First-principles data

1. TlLa3O6 (space group Ibca, no. 73), spin polarisation off: r²SCAN cell volume per atom 18 Å³/atom
2. CsBSe3 (space group Cc, no. 9): r²SCAN+rVV10 cell volume per atom 28 Å³/atom; vs experiment: CsBSe3 (P21/c): volume 28.56 Å³/atom (diffraction)